First-principles data

| formula | space group | system | observed | functional | remark | result |
|---|---|---|---|---|---|---|
| C13H16N2O6 | P-1 | - | - | r2SCAN+rVV10 shifted to the HSE06 gap | - | refractive index n (λ → ∞) 1.65; ε_inf 2.72; index of refraction n for 589 nm light 1.68; Δn(λ → ∞) 0.216; double refraction for 589 nm light 0.249; Abbe value 31 |
| NiSb₂/4H-SiC(0001̄) stack | - | - | - | r2SCAN meta-GGA | - | specific interface energy γi 1.70 J m-2 |
| Ca₂AlO₃F | P4/nmm, #129 | - | - | r2SCAN meta-GGA | - | electron effective mass for density of states calculations 0.97 m0; effective density of states at the conduction band edge at 300 K 2.4e+19 cm^-3; energy difference between the first and second conduction bands 0.00 eV; hole effective mass mp* 1.3 m0; mdh* 3.2 m0; Nv at 300 K 1.4e+20 cm^-3 |
| BiAlSiS₄ | Ccce, #68 | - | - | r2SCAN meta-GGA | - | magnetization M 0.00 μB per atom |
| K2CeW3O12 | R-3m | - | - | r2SCAN meta-GGA | - | average net Bader charge per K atom 0.91 e; average net Bader charge per Ce atom 2.45 e; average net Bader charge per W atom 3.19 e; average net Bader charge per O atom -1.16 e |
| NbV₃(PO₄)₆ | P1, #1 | - | - | r2SCAN+U | - | energy above the hull (EAH) 14 meV atom⁻¹; crystal density 3.03 g/cm^3 |
| rock-salt TlBr | - | - | TlBr (Pm-3m): refractive index 2.35 (at 750 nm), electronic permittivity 5.4 (from n squared) | r2SCAN+rVV10 shifted to the HSE06 gap | - | refractive index n (λ → ∞) 2.20; ε_inf 4.86; index of refraction n for 589 nm light 2.34; photon energy at which the direct absorption coefficient reaches 1 μm⁻¹ 2.74 eV; calculated onset–gap separation (E_onset − E_gap) 0.03 eV; photon energy at which the direct absorption coefficient reaches 10 μm⁻¹ 3.75 eV |
| C₁₃H₁₅N₂O₅PS | P1̄, #2 | - | - | r2SCAN+rVV10 | - | dNN(P–S) 1.92 Å |
| ZnInVF6 | C2 | (10-1) surface, ending in F over ZnInVF4, from the bulk band edges | - | HSE06 hybrid DFT | - | surface electron affinity (EA) 3.69 eV |
| BaLaPt₂Bi₂ | P3̄m1, #164 | on the lattice of BaLaNi2Bi2 | - | SevenNet-0 (machine-learned potential) | - | lowest ω_opt(Γ) (< 0 if imaginary) 37.67 cm^-1 |
| bixbyite Y₂O₃ | - | pair made of an aluminum substitutional on yttrium and a calcium substitutional on yttrium | - | HSE06 hybrid DFT | - | total magnetization for charge state q = 0 1 μ_B; total magnetization for charge state q = -1 0 μ_B |
| (203)-oriented In₂TiO₅ surface | Pnma, #62 | - | - | r2SCAN meta-GGA | - | surface energy γ 1.18 J m-2 |
| lawrencite (FeCl2) | R-3m | - | - | HSE06+D3 | D3 may have made this false | ε_inf 3.41 |
| PaFe₂B₆ | Immm, #71 | - | - | r2SCAN meta-GGA | - | N(EF) 0.32 per eV per atom |
| Ta₂Se | P4/nmm, #129 | - | - | PBEsol + spin-orbit coupling | - | critical temperature Tc (Coulomb pseudopotential μ* = 0.10) 4.8 K; critical temperature Tc (Coulomb pseudopotential μ* = 0.16) 2.5 K |
| TaMoPt₂ | I4/mmm, #139 | - | - | r2SCAN meta-GGA | - | atomic volume 15.6 Å^3/atom |